- C6H6Br3N [P21/m]: r2SCAN+rVV10 vibrational entropy (50 K) 48 J/(mol K), vibrational entropy (100 K) 101 J/(mol K), vibrational entropy (200 K) 182 J/(mol K), vibrational entropy (298 K) 246 J/(mol K), vibrational entropy (600 K) 400 J/(mol K), vibrational entropy (1000 K) 549 J/(mol K)
- VTe2 [C2/m]: r2SCAN+rVV10 vibrational entropy (50 K) 18.0 J/(mol K), vibrational entropy (100 K) 48.3 J/(mol K), vibrational entropy (200 K) 91.8 J/(mol K), vibrational entropy (298 K) 120.0 J/(mol K), vibrational entropy (600 K) 171.3 J/(mol K), vibrational entropy (1000 K) 209.1 J/(mol K); vs measured: standard entropy 113.5 J/(mol K) (298.15 K, from calorimetric heat capacity)
- Ga4SnO8 [C2/m]: r²SCAN vibrational entropy (50 K) 10 J/(mol K), vibrational entropy (100 K) 48 J/(mol K), vibrational entropy (200 K) 142 J/(mol K), vibrational entropy (298 K) 226 J/(mol K), vibrational entropy (600 K) 416 J/(mol K), vibrational entropy (1000 K) 572 J/(mol K)
- VSiO3 [C2/c]: r2SCAN+U vibrational entropy (50 K) 2.0 J/(mol K), vibrational entropy (100 K) 11.5 J/(mol K), vibrational entropy (200 K) 40.5 J/(mol K), vibrational entropy (298 K) 69.0 J/(mol K), vibrational entropy (600 K) 137.0 J/(mol K), vibrational entropy (1000 K) 195.5 J/(mol K)
- Sr2HoSbO6 [P21/c]: r²SCAN vibrational entropy (50 K) 17 J/(mol K), vibrational entropy (100 K) 65 J/(mol K), vibrational entropy (200 K) 158 J/(mol K), vibrational entropy (298 K) 232 J/(mol K), vibrational entropy (600 K) 386 J/(mol K), vibrational entropy (1000 K) 509 J/(mol K)
- La4N2Te3 [Pnma]: r2SCAN+rVV10 vibrational entropy (50 K) 52.2 J/(mol K), vibrational entropy (100 K) 136.8 J/(mol K), vibrational entropy (200 K) 255.6 J/(mol K), vibrational entropy (298 K) 335.7 J/(mol K), vibrational entropy (600 K) 485.1 J/(mol K), vibrational entropy (1000 K) 598.5 J/(mol K)
- ferroelectric CsH2PO4: r²SCAN vibrational entropy (50 K) 32.8 J/(mol K), vibrational entropy (100 K) 69.6 J/(mol K), vibrational entropy (200 K) 123.2 J/(mol K), vibrational entropy (298 K) 163.2 J/(mol K), vibrational entropy (600 K) 256.0 J/(mol K), vibrational entropy (1000 K) 340.0 J/(mol K)
- RbLaSe2 [R-3m]: r2SCAN+rVV10 vibrational entropy (50 K) 28.4 J/(mol K), vibrational entropy (100 K) 74.8 J/(mol K), vibrational entropy (200 K) 136.8 J/(mol K), vibrational entropy (298 K) 175.2 J/(mol K), vibrational entropy (600 K) 244.0 J/(mol K), vibrational entropy (1000 K) 294.8 J/(mol K)